- Sm2(Zn2Ge)3 (P-62m, Z = 1, X-ray powder diffraction): unit cell volume (measured) 203.3 Å³
- Ho4RhIn (F-43m, Z = 16, X-ray diffraction): unit cell volume (measured) 2456 Å³
- SnS (cubic, P213, Z = 32): unit cell volume (measured) 1562 Å³
- Nd2Au5F21 (P41212, 112 atoms per cell, diffraction): unit cell volume (measured) 1764 Å³